Calculated properties

monoclinic ScHf₂Zr₃N₆ (C2/m) | PET-OMAD-S (machine-learned potential) (remark: without LO-TO splitting) | top optical phonon: 561 cm⁻¹
trigonal HfZrPtS₆ (P3m1) | r²SCAN+rVV10 (remark: without LO-TO splitting) | top optical phonon: 359 cm⁻¹
monoclinic ordered In₀.₅Ga₀.₅As₀.₂₅Sb₀.₂₅P₀.₅ (Pm), under 0.5 GPa pressure | DFT (r2SCAN) (remark: without LO-TO splitting) | top optical phonon: 358 cm⁻¹
Na6OTe2 (P-3m1) | DFT-PBEsol (remark: without LO-TO splitting) | top optical phonon: 364 cm⁻¹
monoclinic Co₂SbAsS₂ (P2₁) | DFT (r2SCAN) (remark: without LO-TO splitting) | top optical phonon: 394 cm⁻¹
tetragonal ordered Hf₀.₅Ti₀.₅Tl₂Al₃ (I4̄2m) | DFT-PBEsol (remark: without LO-TO splitting) | top optical phonon: 281 cm⁻¹
trigonal ordered GaSe₀.₅S₀.₅ (P3m1), under uniaxial strain of +1.5% in the [11̄00] direction | HSE06+D3(BJ) (remark: without LO-TO splitting) | top optical phonon: 350 cm⁻¹ [measured: unstrained GaSe0.5S0.5 (alloy, layered hexagonal, P63/mmc): highest zone-centre phonon 340 cm⁻¹ (Raman spectroscopy)]
tetragonal RbSrH₂F (P4/mmm) | DFT (LDA) (remark: without LO-TO splitting) | top optical phonon: 1192 cm⁻¹
tetragonal NbRh₃Al₂ (P4/mmm) | DFT-PBEsol (remark: without LO-TO splitting) | top optical phonon: 376 cm⁻¹
monoclinic ordered Sr₀.₅Ca₀.₅O₂ (C2) | DFT (r2SCAN) (remark: without LO-TO splitting) | top optical phonon: 885 cm⁻¹
rhombohedral Sn₃SeS₅ (R3), under uniaxial strain of -2.25% in the [112̄0] direction | HSE06+D3(BJ) (remark: without LO-TO splitting) | top optical phonon: 353 cm⁻¹
orthorhombic Ag₃MnF₈ (C222) | r²SCAN+U (remark: has imaginary modes; without LO-TO splitting) | top optical phonon: 628 cm⁻¹
rhombohedral ordered Zn₀.₅Mg₀.₅Se₀.₂₅Te₀.₇₅ (R3m) | DFT-PBEsol (remark: without LO-TO splitting) | top optical phonon: 288 cm⁻¹
monoclinic NaHS (P2₁/m) | DFT (LDA) (remark: without LO-TO splitting) | top optical phonon: 2456 cm⁻¹
cubic Mg₆TiO₈ (Fm3̄m) | DFT (LDA) (remark: without LO-TO splitting) | top optical phonon: 668 cm⁻¹
monoclinic In₂BNP₂ (Cm), under uniaxial strain of -0.75% in the [001] direction | MACE-MPA-0 (machine-learned potential) (remark: without LO-TO splitting) | top optical phonon: 654 cm⁻¹
tetragonal ZnInAlS₄ (I4̄) | DFT-PBEsol (remark: without LO-TO splitting) | top optical phonon: 441 cm⁻¹
cubic MgTiRhGa (F4̄3m) | DFT (r2SCAN) (remark: without LO-TO splitting) | top optical phonon: 341 cm⁻¹
In3AlP3Sb (Cm), on the lattice of Ga3AlP3Sb | hybrid DFT (HSE06) (remark: without LO-TO splitting) | top optical phonon: 511 cm⁻¹
tetragonal CrNi₅ (P4/mmm) | DFT-PBEsol (remark: without LO-TO splitting) | top optical phonon: 306 cm⁻¹
tetragonal ordered AlSb₀.₅As₀.₅ (P4̄m2) | r²SCAN+rVV10 (remark: without LO-TO splitting) | top optical phonon: 367 cm⁻¹
orthorhombic TiSnO₄ (Cmmm) | hybrid DFT (HSE06) (remark: without LO-TO splitting) | top optical phonon: 800 cm⁻¹
tetragonal WRu₃Al₂ (P4/mmm) | DFT (r2SCAN) (remark: without LO-TO splitting) | top optical phonon: 365 cm⁻¹
tetragonal ZrNbMo (I4mm) | DFT-PBEsol (remark: without LO-TO splitting) | top optical phonon: 236 cm⁻¹
cubic HfO₂ (Fm3̄m) | DFT-PBEsol (remark: without LO-TO splitting) | top optical phonon: 580 cm⁻¹ [measured: HfO2 (P21/c): highest zone-centre phonon 773 cm⁻¹ (Raman scattering)]
triclinic C₂₀H₁₆Cl₄Cu₄As₄ (P1̄) | rVV10 (remark: without LO-TO splitting) | top optical phonon: 3110 cm⁻¹
orthorhombic ordered Cd₀.₆Zn₀.₄Se₀.₂Te₀.₈ (Imm2) | Stillinger-Weber (force field) (remark: without LO-TO splitting) | top optical phonon: 287 cm⁻¹
orthorhombic KMg₄(PO₄)₃ (Pnnm) | DFT (r2SCAN) (remark: without LO-TO splitting) | top optical phonon: 1209 cm⁻¹
Cs2BaCd2Se4 (C2/m), +3.6% uniaxial strain along [100] | DFT-PBEsol (remark: without LO-TO splitting) | top optical phonon: 191 cm⁻¹
hexagonal Ti₄Al₃ (P6/mmm), +3% [11̄00]/[0001] shear strain | HISS (remark: without LO-TO splitting) | top optical phonon: 509 cm⁻¹
trigonal MgHg₂SeTe₂ (P3m1) | DFT-PBEsol (remark: without LO-TO splitting) | top optical phonon: 255 cm⁻¹
tetragonal LaZn₃Al (I4mm) | GAM (remark: without LO-TO splitting) | top optical phonon: 322 cm⁻¹